At the mBJ level, CaMg2Sb2 in P-3m1 (-1% biaxial strain in the (0001) plane) shows a computed band gap of 1.28 eV.
At the DFT-LDA level, Ag1 K2 P1 in No. 63 shows a volume of 25.8 Å³ per atom. Experiment gives it a volume of 28.14 Å³/atom (diffraction).
According to DD-r2SCANH with spin-orbit coupling, Cl3 Cs1 Yb1 in No. 221 has an excess of the least direct gap over the band gap by DD-r2SCANH of 0.00 eV.
According to r2SCANh, ordered CuGa0.5Al0.5S2 in No. 82 has an energy of formation of -0.89 eV per atom.